When GaInScY (F$\bar{4}$3m, cubic) is calculated with r2SCAN meta-GGA, the cell volume per atom is 22.6 Å³ per atom. We ran optPBE-vdW on InGaZnO4 (R3m) (-4.5% uniaxial strain along [11-20]) and found that its cell volume per atom is 12.0 Å³ per atom. We ran DFT (PBEsol) on CoTaSi (P4/nmm, tetragonal) and found that its cell volume per atom is 15.0 Å³ per atom. We ran r2SCAN meta-GGA on Y$_{5}$C (R$\bar{3}$m, rhombohedral) (+2.4% uniaxial deformation along [1$\bar{1}$00]) and found that its cell volume per atom is 28.7 Å³ per atom. We ran r2SCAN meta-GGA on Ni$_{7}$Cr$_{3}$ (C2/m, monoclinic) and found that its cell volume per atom is 11.1 Å³ per atom. We ran vdW-DF2 on Th$_{3}$Si$_{2}$ (P4/mbm, tetragonal) and found that its cell volume per atom is 27.8 Å³ per atom. Measurements on Th3Si2 (P4/mbm) find a volume of 25.50 Å³/atom (diffraction). We ran DFT (PBEsol) on PbSrTe$_{2}$ (R$\bar{3}$m, rhombohedral) and found that its cell volume per atom is 34.9 Å³ per atom. When Ni4CoFeS8 (F-43m) is calculated with r2SCAN meta-GGA, the cell volume per atom is 15.7 Å³ per atom. We ran r²SCAN+rVV10 on KLiCdS2 (C2/m) and found that its cell volume per atom is 24.4 Å³ per atom. When γ′-Ni3Al (Pm-3m) (+1% uniaxial strain along [001]) is calculated with HSE06 hybrid DFT, the cell volume per atom is 11.1 Å³ per atom. When Zr6WPt (I4/mmm) is calculated with MACE-MPA-0 (machine-learned potential), the cell volume per atom is 20.8 Å³ per atom. When Fe$_{3}$ZrHf$_{2}$ (P4/mmm, tetragonal) is calculated with r2SCAN meta-GGA, the cell volume per atom is 15.6 Å³ per atom. When Ge$_{14}$Si$_{15}$P$_{3}$ (P1, triclinic) is calculated with r2SCAN meta-GGA, the cell volume per atom is 21.0 Å³ per atom. We ran r2SCAN meta-GGA on Ni$_{2}$LaSrAs$_{2}$ (P$\bar{3}$m1, trigonal) and found that its cell volume per atom is 21.1 Å³ per atom. We ran r2SCAN meta-GGA on FeMn$_{7}$ (Fm$\bar{3}$m, cubic) and found that its cell volume per atom is 13.5 Å³ per atom. We ran r2SCAN meta-GGA on CoCu2Al3 (P-3m1) and found that its cell volume per atom is 12.3 Å³ per atom. We ran r2SCAN meta-GGA on YMgIr2Ga2 (P-3m1) and found that its cell volume per atom is 17.6 Å³ per atom. We ran PET-OMat-S (machine-learned potential) on NiAl4 (I4/m) (+1.2% biaxial strain in the (001) plane) and found that its cell volume per atom is 14.7 Å³ per atom. When BiTm$_{2}$Tl$_{3}$Te$_{6}$ (C2/m, monoclinic) is calculated with r²SCAN+rVV10, the cell volume per atom is 33.9 Å³ per atom. We ran r2SCAN meta-GGA on Rb2CdGeTe4 (I-42m) and found that its cell volume per atom is 36.2 Å³ per atom. When RuBiO$_{4}$ (Pc, monoclinic) is calculated with r2SCAN meta-GGA, the cell volume per atom is 12.6 Å³ per atom. We ran r²SCAN+D3(BJ) on C$_{4}$H$_{4}$FN$_{3}$O (P2$_{1}$/c, monoclinic) and found that its cell volume per atom is 9.2 Å³ per atom. Experimentally, it has a volume of 9.46 Å³/atom (150 K, diffraction). When Rh$_{3}$Fe$_{2}$LiO$_{8}$ (R$\bar{3}$m, rhombohedral) is calculated with r²SCAN+U, the cell volume per atom is 10.6 Å³ per atom. When AmNa$_{6}$O$_{6}$ (R$\bar{3}$, rhombohedral) is calculated with r2SCAN meta-GGA, the cell volume per atom is 13.8 Å³ per atom.